HSE12s run on Zn2PdNiAs2 in P-4m2 finished: elastic constant C33 = 156.0 GPa, elastic constant C44 = 27.99 GPa, Poisson's ratio (Hill average) = 0.389, longitudinal speed of sound in a polycrystal = 4.455 km/s, transverse speed of sound in a polycrystal = 1.896 km/s, elastic Debye temperature = 252.8 K
r2SCAN+U run on CoBiBa2O6 in I4/mmm finished: nearest neighbours (Co–O) = 1.87 Å, nearest neighbours (Bi–O) = 2.08 Å, nearest neighbours (Ba–O) = 2.91 Å
r2SCAN run on SrHfB2O6 in R-3 finished: elastic constant (C11) = 255 GPa, elastic constant (C12) = 77.4 GPa, elastic constant (C13) = 76.9 GPa, elastic constant (C33) = 115 GPa, elastic constant (C44) = 37.1 GPa, elastic constant (C14) = 17.0 GPa
r2SCAN+rVV10 run on MnTiTe4 in P-3m1, [11-20], [0001] shear strain component = +2.25% finished: lowest optical phonon at the zone centre (negative if imaginary) = 19.16 cm⁻¹
HSE06 run on amorphous Al3O3N, O on N's site, mean over sites, Fermi level at the valence band's top, against O2 molecules and N2 molecules (remark: this method failed its lab check in oxides; a learned potential made the glass) finished: formation energy (charge +1) = -5.63 eV
PBEsol run on FePt3Ni12 in I4/mmm, neutral Ni vacancy (next to 8 Ni and 4 Pt), 32-atom cell, from the pure elements finished: formation energy = 1.48 eV
r2SCAN+U run on MoLaO3 in Pnma, temperature: 300, grain: 50 (remark: without scattering by spins) finished: lattice thermal conductivity in its best direction at 300 K by the Boltzmann equation in r2SCAN+U = 5.33 W/(m K), mean lattice thermal conductivity with one isotope of each element at 300 K by the Boltzmann equation in r2SCAN+U = 5.27 W/(m K), lattice thermal conductivity along a at 300 K by the Boltzmann equation in r2SCAN+U = 5.32 W/(m K), lattice thermal conductivity along b at 300 K by the Boltzmann equation in r2SCAN+U = 5.01 W/(m K), lattice thermal conductivity along c at 300 K by the Boltzmann equation in r2SCAN+U = 5.33 W/(m K)
evGW@r2SCAN run on BaGeAs2O8 in C2/m finished: theoretical band gap = 6.90 eV
HSE06 run on Al3AgLa12 in P4/mmm, gallium-for-aluminum substitution (Ga(Al)) (site 2 of 2), on 1 of 6 sublattice sites finished: density of states within about 0.4 eV of the Fermi level = 1.019 states/eV per atom
r2SCAN run on rhombohedral Ni3Se2 in R32 finished: percent change of axes for 1 percent of volume (a) = 0.31, percent change of axes for 1 percent of volume (c) = 0.39
r2SCAN run on AuV3 in Cmmm finished: net magnetic moment = 0.00 μB per atom
HSE06 run on Y2Ba3F12 in P4/mbm finished: theoretical least direct gap = 9.40 eV, theoretical band gap with spin-orbit coupling = 9.39 eV
r2SCAN + SOC run on L12 Ni3Pd in Pm-3m finished: orbital moments (spins along a, Ni) = 0.060 μB, orbital moments (spins along a, Pd) = 0.024 μB
r2SCAN+rVV10 run on Pd2Te3 in R-3c finished: width of hyperbolic range = 0.00 eV, mean interband ε2 from 800 to 2500 nm = 41
r2SCAN run on Zr6P2S in C2/m finished: interband ε2 (3 eV) = 13, interband ε2 (5 eV) = 9.6
r2SCAN run on RbLaO2 in P63/mmc finished: volume = 19.8 Å³ per atom [observed: RbLaO2 (R-3m): volume 19.82 Å³/atom (diffraction)]